* CdAl2HfO6 (P-3m1): DFT (PBE) static relative permittivity 14.9
* Ac2MgZrO6 (P2_1/c): DFT (PBEsol) static relative permittivity 41.3
* CsCl-type AgBr (Pm-3m): r2SCAN meta-GGA static relative permittivity 56.8; vs experiment: AgBr (Fm-3m): static permittivity = 12.5 (298 K)
* CdZn3S3Se (R3m): DFT (PBEsol) static relative permittivity 9.7
* K2PtBr4 (P4/mmm): r2SCAN+rVV10 static relative permittivity 5.0; vs experiment: static permittivity = 7.06 (in the basal plane, far-infrared reflectance)
* YCuOSe (P4/nmm): r2SCAN+rVV10 static relative permittivity 17.7
* ordered Sc0.5In0.5N (R3m): DFT (PBEsol) static relative permittivity 12.6
* GeSiO4 (Cmmm), +2% uniaxial strain along [100]: DFT (PBEsol) static relative permittivity 12.9
* Ba2HfZrO6 (P4/mmm), -2.4% biaxial strain in the (110) plane, other dimensions held: DFT (PBEsol) static relative permittivity 46.3
* ordered Mg0.25Zn0.75O (Amm2): DFT (PBE) (remark: doubtful) static relative permittivity 8.6
* La2Cl3I3 (Amm2), -0.75% uniaxial strain along [100]: PBE+D3(BJ) static relative permittivity 11.1
* 1T-HfS2, +1.12% [1-100]/[0001] shear strain: PBE+D3(BJ) static relative permittivity 30.2; vs experiment: unstrained HfS2 (CdI2 type, P-3m1): static permittivity = 23.1 (in the basal plane, 298 K, from oscillator fit to reflectance, infrared reflectance)
* GaAlO3 (R3m): PBE+D3(BJ) static relative permittivity 10.8
* LiNbF6 (R-3): r2SCAN+rVV10 static relative permittivity 6.8
* Zn4SnSiO8 (F-43m): DFT (PBEsol) static relative permittivity 15.4
* antifluorite Rb2Se, biaxially strained by +1.6% in the (110) plane: DFT (PBE) static relative permittivity 6.7
* TaPtTl (F-43m): r2SCAN meta-GGA static relative permittivity 26.9
* ordered AlAs0.5Sb0.5 (P-4m2): DFT (PBEsol) (remark: doubtful) static relative permittivity 13.0
* LiCa4(BO3)3 (Cc): r2SCAN meta-GGA static relative permittivity 9.6
* Cs2CaF4 (I4/mmm): r2SCAN meta-GGA static relative permittivity 8.3
* MoSSe (P63mc), +1.5% biaxial strain in the (0001) plane: PBE+D3(BJ) static relative permittivity 14.2
* ZrSi4C5 (R3m): DFT (PBE) (remark: doubtful) static relative permittivity 16.1
* Y2AsO4(N3) (C2): r2SCAN+rVV10 static relative permittivity 12.2
* GaBP2 (P3m1): DFT (PBEsol) (remark: doubtful) static relative permittivity 11.2
* RbLuF4 (R-3m): DFT (PBEsol) static relative permittivity 9.2
* TlAuCl4 (P-1): r2SCAN+rVV10 static relative permittivity 10.3
* Fr2SiF6 (Fm-3m): HSE06 hybrid DFT static relative permittivity 5.9
* LiCaLaN2 (P3m1): r2SCAN+rVV10 static relative permittivity 32.3
* SnPtS4 (P3m1): PBE+D3(BJ) static relative permittivity 15.0
* WS2 (P63/mmc), -2.4% biaxial strain in the (0001) plane: PBE+D3(BJ) static relative permittivity 11.6
* InGa2P3 (I-4m2), under uniaxial strain of -1.2% in the [100] direction: r2SCAN meta-GGA static relative permittivity 11.9
* K3NaCr2O8 (P-3m1): DFT (PBE) static relative permittivity 10.8